{"formula": "Ti", "sg": "P6/mmm", "case": "at 6 GPa", "xc": "PET-OMAD-S (machine-learned potential)", "entropy at 298.15 K [J/(mol K)]": 28.48, "observed": "Ti (α, P63/mmc) at ambient pressure: standard entropy 7.24 cal/(mol K) (298 K)"}
{"formula": "4H-Ag", "sg": "P63/mmc", "xc": "GGA-PBEsol", "entropy at 298.15 K [J/(mol K)]": 41.37, "observed": "Ag (cubic, Fm-3m): standard entropy 43 J/(mol K) (298 K)"}
{"formula": "hexagonal osmium diboride (OsB2)", "xc": "GGA-PBEsol", "entropy at 298.15 K [J/(mol K)]": 44.13}
{"formula": "bismuth oxysulphide (Bi2O2S)", "sg": "P-3m1, trigonal", "xc": "PET-OMAD-S (machine-learned potential)", "entropy at 298.15 K [J/(mol K)]": 164.50}
{"formula": "NiAs-type PtBi", "sg": "P63/mmc", "xc": "GGA-PBEsol", "entropy at 298.15 K [J/(mol K)]": 96.76}
{"formula": "SrAuSb", "sg": "P63/mmc", "xc": "PET-OMAD-S (machine-learned potential)", "entropy at 298.15 K [J/(mol K)]": 142.74}
{"formula": "GaB2P3", "sg": "P3m1", "xc": "PET-OMAD-S (machine-learned potential)", "entropy at 298.15 K [J/(mol K)]": 97.86}
{"formula": "CaAl2Si2-type BaMg2As2", "sg": "P-3m1", "xc": "GGA-PBEsol", "entropy at 298.15 K [J/(mol K)]": 172.20}
{"formula": "AlB2-type HfB2", "sg": "P6/mmm", "xc": "PET-OMAD-S (machine-learned potential)", "entropy at 298.15 K [J/(mol K)]": 46.02, "observed": "standard entropy 10.2 cal/(mol K) (298 K)"}
{"formula": "xenotime YPO4", "sg": "I41/amd", "xc": "GGA-PBEsol", "entropy at 298.15 K [J/(mol K)]": 93.72, "observed": "standard entropy 93.84 J/(mol K) (298.15 K, experimental value quoted from Gavrichev et al. 2010)"}
{"formula": "CaGaSnH", "sg": "P3m1, trigonal", "xc": "PET-OMAD-S (machine-learned potential)", "entropy at 298.15 K [J/(mol K)]": 123.56}
{"formula": "indium(III) fluoride (InF3)", "sg": "R-3c, rhombohedral", "xc": "GGA-PBEsol", "entropy at 298.15 K [J/(mol K)]": 109.68, "observed": "standard entropy 110 J/(mol K) (298 K)"}